Compound	Space group	Case	Functional	Remark	Result	expt.
BaCu2Ga	R-3m	-	SCAN	-	near-Fermi-level density of states (DOS, window half-width ≈ 0.2 eV) 0.463 states/eV per atom; Fermi-surface average of v_F 6.170 10⁵ m/s	-
ordered MoTe1.5Se0.5	P3m1	-	r²SCAN and r²SCAN+rVV10	-	ω_LO,max 319 cm-1	-
PtO2/TeO2 bilayer	-	-	r²SCAN+rVV10 with HSE06 band edges	-	conduction band step from TeO2 to PtO2 -1.76 eV	-
ZnPo	F-43m	-	r²SCAN+rVV10	-	bulk modulus B_0 45 GPa	-
ZnCdTeSe	Cc	n-type carriers	r²SCAN with spin–orbit coupling	-	absolute Seebeck coefficient S(T = 300 K) at doping level N = 1e+18 cm⁻³ -210 uV/K; absolute Seebeck coefficient S(T = 300 K) at doping level N = 1e+19 cm⁻³ -70 uV/K	-
C16H15ClN4O2	P-1	-	r²SCAN+rVV10	-	shortest C–H distance 1.08 angstrom; shortest C–O distance 1.22 angstrom; shortest C–N distance 1.34 angstrom; minimum C–C interatomic distance 1.35 angstrom; shortest C–Cl distance 1.74 angstrom	-
NiNb2O6	Pbcn	-	RPBE	-	m_spin(Ni) 1.57 Bohr magnetons	-
Ni2PtTa	P4/mmm	-	HSE06 hybrid DFT	-	volume 13.3 A^3/atom	-
VMnCa2O7	Cm	-	r²SCAN+U	-	maximum integrated spin magnetization within an atomic sphere 1.50 Bohr magnetons	-
Pt5Cu	Cmmm	-	r2SCAN meta-GGA	-	Wulff shape elongation 1.03; ECS flatness 1.01; mean specific surface energy of the Wulff polyhedron 1.823 J m⁻²; formation energy ΔE_f for a 5 nm crystallite 0.120 eV/atom; equilibrium crystal shape (ECS) sphericity Ψ 0.93	-
SnZn2Se4	I-4	interstitial Sn	r²SCAN+rVV10 with HSE06 band edges	further charges may be stable	transition level ε(4+/3+) measured from the VBM 0.19 eV; transition level ε(4+/3+) measured down from the CBM 1.58 eV; transition level ε(2+/0) measured from the VBM 1.25 eV; transition level ε(2+/0) measured down from the CBM 0.52 eV	-
YLaLi2Se4	P2/m	-	r²SCAN shifted to the HSE06 gap	-	static index of refraction (electronic only) 2.46; high-frequency dielectric constant 6.06; 589 nm refractive index 2.65; static electronic birefringence 0.101; Δn at 589 nm 0.131; direct absorption onset at α = 1 μm⁻¹ 3.20 eV	-
Cu3Au-type Pt3Cr	-	under biaxial strain of +0.75% in the (110) plane	DFT (PBEsol)	-	lowest ω_opt(Γ) (< 0 if imaginary) 120.1 cm-1	-
SiBiTe3	R-3	-	rVV10	-	calculated minimum direct band gap 0.446 eV	band gap = 0.25 eV (infrared absorption edge)
non-crystalline Zr0.72La0.18Sc0.1O1.86	-	-	r²SCAN with HSE06's shift	a learned potential made the glass	calculated Tauc bandgap E_g 5.21 eV; n (λ = 633 nm) 2.159	-
Pd5Se4	P2_1/c	-	r2SCAN meta-GGA	-	calculated density 8.31 g/cm^3; ΔE vs. competing phases 30 meV atom⁻¹; cohesive energy of the solid 3.73 eV/atom; electronic DOS g(E_F) 0.39 per eV per atom	-
Al4CuAg5	Pm	neutral Ag-on-Al antisite defect (site 4 of 4), 40 atoms per supercell, pure elements as reference	PET-OMat-S (machine-learned potential)	-	E_f 0.13 eV	-
Fe3MnTa2	P6_3/mmc	-	r2SCAN meta-GGA	-	volume 13.5 A^3/atom	-
Ni3Y2	Fdd2	-	r2SCAN meta-GGA	-	calculated band-gap energy 0.00 eV	-
Ga2InSb3	I-4m2	under 1 GPa	HSE06 hybrid DFT	-	calculated band-gap energy 0.62 eV	-
AgCu5Pt2	I4/mmm	-	EAM (force field)	-	volume 12.8 A^3/atom	-
Li8Sb2Te	Immm	-	HSE06 hybrid DFT	-	calculated band-gap energy 1.43 eV	-
TiMgBi2O6	R3	for T = 300 K	r2SCAN meta-GGA	-	median mean free path Λ of thermal energy carriers 35 nm; median speed of heat-carrying phonons 2.5 km/s; median τ_ph (heat carriers) 11 ps	-
MgNiVO9P2	Pnma	-	r²SCAN+U	-	V_zz at the Mg nucleus 0.79 ×10²¹ V/m²; EFG asymmetry parameter η at the Mg site 0.38; magnitude of C_Q(Mg) 3.79 MHz; highest zero-field quadrupole resonance frequency of the Mg nuclei 1.11 MHz; V_zz at the Ni nucleus 3.42 ×10²¹ V/m²; EFG asymmetry parameter η at the Ni site 0.76	-
FeMnSe2	P-4m2	-	r²SCAN+rVV10	-	r.m.s. amplitude of thermal vibration of Mn along the c-axis at T = 298 K 0.153 angstrom; rms thermal displacement of Mn atoms normal to the c axis at 298 K 0.102 angstrom; r.m.s. amplitude of thermal vibration of Fe along the c-axis at T = 298 K 0.151 angstrom; rms thermal displacement of Fe atoms normal to the c axis at 298 K 0.102 angstrom; r.m.s. amplitude of thermal vibration of Se along the c-axis at T = 298 K 0.125 angstrom; rms thermal displacement of Se atoms normal to the c axis at 298 K 0.117 angstrom	-
Al3ZnSc2	R-3m	-	AM05	-	volume 17.4 A^3/atom	-
NbRb2F6	P-3m1	O atom occupying a F lattice site, doped with 5.56% oxygen	r²SCAN+SOC	doubtful: the cells may differ in a second way, such as a distortion that only some of them made, so their differences needn't come from the stated change	near-Fermi-level density of states (DOS, window half-width ≈ 0.4 eV) 0.023 states/eV per atom	-
PdSeO4	C2/c	-	HSE06 hybrid DFT	-	calculated band-gap energy 3.30 eV	-
CoMo3Zr2	P6_3/mmc	-	r²SCAN with spin–orbit coupling	-	local orbital moment on Zr for spin quantisation along the a axis 0.000 Bohr magnetons; local orbital moment on Co for spin quantisation along the a axis 0.088 Bohr magnetons; local orbital moment on Zr for spin quantisation along the c axis -0.002 Bohr magnetons; local orbital moment on Co for spin quantisation along the c axis 0.077 Bohr magnetons	-
double perovskite IrCuLa2O6	P-1	-	r²SCAN+U	-	n(La 5d) per atom summed over filled states 1.1; normalized first moment of the occupied La 5d projected density of states about E_F -4.37 eV; n(La 4f) per atom summed over filled states 0.2; normalized first moment of the occupied La 4f projected density of states about E_F -3.19 eV; n(Cu 3d) per atom summed over filled states 9.3; normalized first moment of the occupied Cu 3d projected density of states about E_F -4.12 eV	-
Bi2YK3Te6	C2/m	-	r²SCAN+rVV10	-	n(K 3p) per atom summed over filled states 6.0; occupied K 3p band centre relative to the VBM -13.57 eV; n(Y 4d) per atom summed over filled states 1.8; n(Bi 6s) per atom summed over filled states 2.0; occupied Bi 6s band centre relative to the VBM -10.15 eV; n(Bi 6p) per atom summed over filled states 2.5	-
Rh1.524Ir0.476P	Fm-3m	randomly substituted solid solution	r2SCAN meta-GGA	-	formation energy from the elements -0.76 eV/atom	-